orthorhombic Ta<sub>3</sub>SiC [Cmcm] by r²SCAN (remark: without LO-TO splitting) → ω<sub>max</sub>(Γ) 741 1/cm
trigonal CsNpVBr<sub>6</sub> [P312] by r2SCAN+U+rVV10 → distance between the nearest vanadium and bromine atoms 2.66 angstrom, distance between the nearest neptunium and bromine atoms 2.89 angstrom, distance between the nearest cesium and bromine atoms 3.56 angstrom
CaAs2P [P-1], (1-10) surface by r2SCAN+rVV10 → work function 4.84 eV
orthorhombic Dy<sub>4</sub>GaSbS<sub>9</sub> [Aea2] by MS2 → lattice constant a 13.433 angstrom, lattice constant b 13.730 angstrom, lattice parameter c 14.035 angstrom [experimental value: a = 13.476, b = 13.81, c = 14.011 Å (293 K, diffraction, on the paper's own axes)]
trigonal CaRu<sub>2</sub>O<sub>6</sub> [P-31m] by GW (G0W0@r2SCAN) → calculated bandgap 1.53 eV
monoclinic K<sub>2</sub>Hg<sub>3</sub>Si<sub>2</sub>S<sub>8</sub> [C2] by r2SCAN+rVV10 → distance to the convex hull 0.0 meV atom⁻¹, cohesive energy per atom 3.36 eV per atom, density 4.41 g/cm^3, ΔE<sub>f</sub> with SOC -0.805 eV per atom
wurtz-stannite Cu<sub>2</sub>CdSiS<sub>4</sub>, In-on-Cd substitution by DD-RSH-CAM → (0/+) donor level above the valence band 2.16 eV, (0/+) donor level below the conduction band 0.84 eV, (-/0) acceptor level above the valence band 2.26 eV, (-/0) acceptor level below the conduction band 0.74 eV
ScIrGa [P-62m] by r²SCAN → unscreened plasma energy of the conduction electrons 3.47 eV, minimum principal-axis bare plasma energy ħω_p,min 2.74 eV, lowest plasmon excitation energy 16.36 eV, −Re(ε)/Im(ε) at a wavelength of 633 nm 0.17, solar absorptance of an opaque sample 41 %, daylight transmittance of a 10 nm film 33 %
orthorhombic InSn<sub>2</sub>Bi [Pmmn] by r2SCAN+rVV10 → ΔH<sub>f</sub> 0.05 eV per atom
Ba2SiSe4 [P21/m] by HSE → high-frequency dielectric constant 5.07, refractive index 2.25, linear birefringence 0.045, reflectivity below the band gap 0.148, α<sub>e</sub> 28.9 Å³ per formula unit
monoclinic ZrTiMoO<sub>6</sub> [Pc] by r2SCAN+U → electron mass 8° off the [10−1] direction 0.55 mₑ, electron effective mass along [010] 1.9 mₑ, effective mass of conduction electrons along a direction inclined 27° to the reciprocal lattice vector a* 3.4 mₑ
orthorhombic Na<sub>2</sub>AgAs [Cmcm] by r²SCAN → Na phonon band center 137 1/cm, Ag phonon band center 101 1/cm, As phonon band center 133 1/cm